First-principles data

When trigonal Al<sub>3</sub>PBi<sub>2</sub> in No. 156 is calculated with DFT-PBEsol, the cell volume per atom is 27.7 Å³/atom.

We ran DFT (r2SCAN) on AgCd2GaO4 in I-42m and found that its cell volume per atom is 14.8 Å³/atom.

When orthorhombic In<sub>5</sub>NbHf<sub>6</sub> in No. 65 is calculated with DFT (r2SCAN), the cell volume per atom is 21.2 Å³/atom.

We ran HSE06+D3 on Cu2Se3 in P21/m and found that its cell volume per atom is 21.5 Å³/atom.

We ran DFT (r2SCAN) on cubic FeMnV<sub>2</sub> in No. 225 (remark: doubtful) and found that its cell volume per atom is 13.2 Å³/atom.

We ran r2SCAN+rVV10 on BaBe2(BO3)F3 in P63 and found that its cell volume per atom is 11.5 Å³/atom. As measured, it has a volume of 11.75 Å³/atom (153 K, diffraction).

We ran r2SCAN+rVV10 on hexagonal Cs<sub>2</sub>W<sub>3</sub>O<sub>12</sub>Te in No. 173 and found that its cell volume per atom is 15.8 Å³/atom. Experimentally, it has a volume of 16.03 Å³/atom (296 K, diffraction).

When tetragonal Al<sub>3</sub>GaPd<sub>4</sub>La<sub>2</sub> in No. 115 (-2.4% [001] uniaxial strain) is calculated with LDA+SOC, the cell volume per atom is 18.6 Å³/atom.

We ran DFT (r2SCAN) on cubic InCuYLi in No. 216 and found that its cell volume per atom is 18.4 Å³/atom.

When Zn2Hg2Se2STe in Pm is calculated with PET-OMat-S (machine-learned potential), the cell volume per atom is 27.5 Å³/atom.

When orthorhombic SnTeSe in No. 31 is calculated with DFT (r2SCAN), the cell volume per atom is 31.9 Å³/atom.

We ran DFT (r2SCAN) on tetragonal CuUP<sub>2</sub> in No. 129 and found that its cell volume per atom is 17.1 Å³/atom.